{"formula": "LaBiS", "sg": "P4/nmm", "xc": "DFT (r2SCAN)", "resistivity at 300 K with current parallel to a [uOhm cm]": 9.9, "ρ (I ∥ c) at 300 K [uOhm cm]": 250}
{"formula": "LaNi2Al", "sg": "Pmma", "xc": "DFT (r2SCAN)", "Al quadrupolar coupling magnitude [MHz]": 5.70, "position of the highest-frequency peak in the aluminum NQR spectrum [MHz]": 1.65}
{"formula": "PbCo(SO4)2", "sg": "C2/m", "xc": "r²SCAN+U", "energy separation to the next valence band of the same spin [eV]": 0.36}
{"formula": "lithium scandium oxide", "sg": "I4_1/amd", "case": "Mg on the Li site (MgLi)", "xc": "r²SCAN with HSE06 band edges", "remark": "further charges may be stable", "trap level Et − Ev (0/+) [eV]": 5.27, "donor ionization energy (0/+) [eV]": 0.49}
{"formula": "La7Mo7O30", "sg": "R-3", "case": "neutral O vacancy defect (VO), 18f site at (0.1, 0.24, 0.64), O-rich conditions", "xc": "r²SCAN+U", "change in total magnetic moment [μB]": 2}
{"formula": "Ta2NiAs", "sg": "P21/m", "xc": "DFT (r2SCAN)", "C11 [GPa]": 344, "C12 [GPa]": 171, "C13 [GPa]": 163, "C22 [GPa]": 369, "C23 [GPa]": 167, "C33 [GPa]": 319}
{"formula": "V6SnGe", "sg": "Pm-3", "case": "Zn on the Ge site (Zn_Ge), sublattice concentration 1/4", "xc": "AM05", "DOS within ~0.4 eV of EF [states/eV per atom]": 1.360}
{"formula": "Mg2VI6", "sg": "C2/m", "case": "sheet, 2 layers", "xc": "EV93", "computed band gap Eg [eV]": 1.62}
{"formula": "NaTi2V3O12", "sg": "R-3c", "xc": "DFT (r2SCAN)", "electron DOS mass mde [mₑ]": 7.3, "effective density of states in the conduction band at 300 K [cm^-3]": 4.9e+20, "energy separation to the next conduction band [eV]": 0.00, "mh* [mₑ]": 2.3, "density-of-states mass md* for holes [mₑ]": 2.5, "effective density of states for holes at T = 300 K [cm^-3]": 9.7e+19}
{"formula": "Nb4Ir5Sb5", "sg": "I-4", "case": "193Ir Mössbauer parameters", "xc": "DFT (r2SCAN)", "mean isomer shift δ with respect to metallic iridium [mm/s]": 0.59}
{"formula": "GaAl3P3As", "sg": "Amm2", "xc": "BEEF-vdW", "formation energy per atom [eV/atom]": -0.56}
{"formula": "SnH3BrClF", "sg": "Pnma", "xc": "HSE06+BSE", "binding energy of the lowest zero-momentum exciton [eV]": 3.043}
{"formula": "Dy6TeO12", "sg": "R-3", "xc": "DFT (r2SCAN)", "electron effective mass m* [mₑ]": 0.83}
{"formula": "Hf2TaS5Te", "sg": "P3m1", "xc": "MACE-MPA-0 (machine-learned potential)", "remark": "doubtful: it includes the strain energy of another functional's geometry", "formation energy per atom [eV/atom]": -1.22}
{"formula": "In on GaN(000-1)", "xc": "DFT (r2SCAN)", "specific interface energy γi [J/m²]": 0.99}
{"formula": "KSr2Si4O10F", "sg": "P-1", "xc": "an estimate of Ce³⁺'s light (PBEsol ΔSCF and a learned potential's force constants)", "Ce(III) luminescence Stokes shift (est.) [eV]": 0.29, "estimated bandwidth of each component of the Ce³⁺ emission doublet at 300 K [meV]": 213}